Computed values

orthorhombic YScAl3 in Pmmn, #59 by r2SCAN → ρ_calc 3.29 g cm⁻³, formation energy ΔE_cp relative to the most competing phases 258 meV per atom, cohesive energy of the solid 4.06 eV per atom, density of states at the Fermi level 0.63 per eV per atom
cubic BP, uniaxial [001] strain of +1.6% by PBEsol → atomic volume 12 A^3/atom [experimental value: unstrained BP (F-43m): volume 11.77 Å³/atom (diffraction)]
tetragonal Li6Si2O7 in P-42_1m, #113 by r2SCAN → total magnetic moment per atom 0.0 Bohr magnetons per atom
tetragonal ordered Sc0.5In0.5N in P4/mmm, #123, strained +1.8% in shear between [001] and [110] by PBEsol → polycrystalline P-wave velocity 7.367 km s⁻¹, isotropic aggregate V_S 4.294 km s⁻¹, Θ_D (elastic) 621.6 K
tetragonal MgSO4 in I-4, #82 by PBE → ρ_calc 1.86 g cm⁻³, cohesive energy of the solid 4.75 eV per atom [experimental value: MgSO4 (phase not stated): density 2.96 g/cm³, cohesive energy 2708.1 kJ/mol, or 4.6779 eV per atom (298 K)]
rhombohedral Ba3Pb5S8 in R3m, #160 by r2SCAN → hole effective mass in the lightest direction 0.29 m_e, largest principal effective mass of holes 0.31 m_e, DOS effective mass m_d* for holes 0.28 m_e, energy separation between the highest and second-highest valence bands at the VBM k-point 1.27 eV, closest approach in energy of the top valence band to the next lower band around the VBM 0.99 eV, energy separation between the VBM and the opposite-spin valence band edge 0.00 eV
hexagonal U2Ni3Be in P6_3/mmc, #194 by r2SCAN → formation energy per atom -0.3 eV per atom
tetragonal Mn4FeH in I4/mmm, #139 by r2SCAN (remark: the magnetic order is undecided) → maximum local magnetic moment 3.38 Bohr magnetons, magnetization 0.51 T, magnitude of the spin polarisation of the Fermi-level density of states 30 %
SrGa2 in P6/mmm by PBEsol → phonon-limited resistivity along the most conductive direction at 300 K 25.41 micro-ohm cm, ratio of the largest to the smallest principal resistivity 2.29, Ziman resistivity ρ_e-ph at T = 77 K 5.94 micro-ohm cm, temperature coefficient of the phonon-limited resistivity at 300 K 0.35 % per K, Drude relaxation time at 300 K 10.2 fs, DFT-PBEsol intraband plasma frequency 3.91 eV
tetragonal NbAs in I4_1md, #109 by PBEsol → stiffness matrix element C44 92.55 GPa, Poisson's ratio (Hill) 0.272, polycrystalline P-wave velocity 6.129 km s⁻¹, isotropic aggregate V_S 3.428 km s⁻¹, Θ_D (elastic) 440.5 K [experimental value: Debye temperature 450 K (Weyl semimetal phase, single crystal, calorimetric, thermal relaxation calorimetry)]
Cu2CoO3 in Pmmn by PBE+U → total magnetic moment per atom 0.0 Bohr magnetons per atom
gamma-CuBr in F-43m, #216, 0.5 GPa by PBEsol → unit cell dimension a 5.573 angstrom, ρ_calc 5.505 g cm⁻³, mean nearest-neighbour distance 2.413 angstrom, distance from copper to the closest atom in its first coordination shell 2.413 angstrom, longest Cu–neighbour distance in the first coordination sphere 2.413 angstrom, (V − V_0)/V_0 -0.842 % [experimental value: CuBr (F-43m) at ambient pressure: density 5.05 g/cm³; CuBr (γ, cubic, F-43m) at ambient pressure: a = 5.69 Å]